Task: estimate the DFT-HSE06 result for a Zn dopant on a Ga site complexed with a Ga vacancy (Zn$_\text{Ga}$–V$_\text{Ga}$) in zinc blende gallium monophosphide in F$\bar{4}$3m (remark: Zn_Ga–v_Ga(0) can rearrange into a lower defect; the host may rearrange around Zn_Ga–v_Ga(0); Zn_Ga–v_Ga can rearrange into a lower defect; shallow levels aren't counted).
Answer: most positive stable net charge 0 e

Q: What does DFT-r2SCAN give for YSc2Ni in Immm?
A: The small-sphere absorption in water over the 400–700 nm range is 21 μm²/μm³ and the small-sphere absorption in water over the 700–1350 nm range is 8.1 μm²/μm³.

Q: What does DFT-r2SCAN give for Y$_3$RuIn$_3$Si$_2$ in P$\bar{6}$2m?
A: The number of 4d electrons per yttrium atom in filled states is 2.1, the occupied Y 4d band centre relative to E$_F$ is -2.37 eV, the number of 4d electrons per ruthenium atom in filled states is 7.5, the occupied Ru 4d band centre relative to E$_F$ is -1.57 eV, the number of 5s electrons per indium atom in filled states is 1.0 and the occupied In 5s band centre relative to E$_F$ is -6.20 eV.

Task: estimate the r2SCAN+rVV10 result for Li$_2$Ba$_3$I$_8$ in C2/m.
Answer: energy above the convex hull 98 meV atom⁻¹, cohesive energy E$_c$ 3.43 eV per atom, crystal density 4.06 g/cm3 and formation energy per atom including spin-orbit coupling -1.757 eV per atom

Q: What does WC give for CsAgTe in P63/mmc?
A: The volume is 36.0 Å³ per atom.

Q: What does DFT-r2SCAN give for the (001) surface of Mg4YAg in Pmma (15.3 Å film)?
A: The γ$_{surf}$ is 1.00 J/m².

Q: What does PET-OMAD-S (machine-learned potential) give for V$_5$Mo$_2$ in I4/mmm (with the lattice vectors of Ta$_5$Mo$_2$)?
A: The min. optical phonon freq. at Γ (imag. as negative) is 46.49 1/cm.

Q: What does DFT-r2SCAN give for the (110) surface of RhCuAl2 in Fm-3m?
A: The γ$_{surf}$ is 1.48 J/m².

Q: What does DFT-r2SCAN give for Na$_2$AgPO$_4$ in I$\bar{4}$2m?
A: The a-axis lattice constant is 4.866 Å, the unit-cell parameter c is 9.144 Å, the crystal density is 3.816 g/cm3 and the ⟨d$_{NN}$⟩ is 1.826 Å.

Task: estimate the r2SCAN with HSE06 band edges result for Ge vacancy in Cd2GeP4 in Pnma (remark: further charges may be stable).
Answer: number of unpaired electrons in the +2 charge state 0.00, number of unpaired electrons in the 0 charge state 0.00, number of unpaired electrons in the -1 charge state 1 and number of unpaired electrons in the -2 charge state 0.00

Q: What does AM05 give for tetragonal yttrium orthoniobate (at p = 2 GPa)?
A: The calculated minimum direct energy gap is 3.938 eV.
Measurements on YNbO4 (C2/c) find an optical gap of 4.4 eV (at an unstated temperature, from Tauc plots of transmittance, on a single crystal).

Task: estimate the GFN1-xTB (tight binding) result for ordered Si$_{0.5}$Ge$_{0.5}$ in P3m1 (biaxial ε$_∥$ = +4.5%, (0001) plane).
Answer: min. optical phonon freq. at Γ (imag. as negative) 49.45 1/cm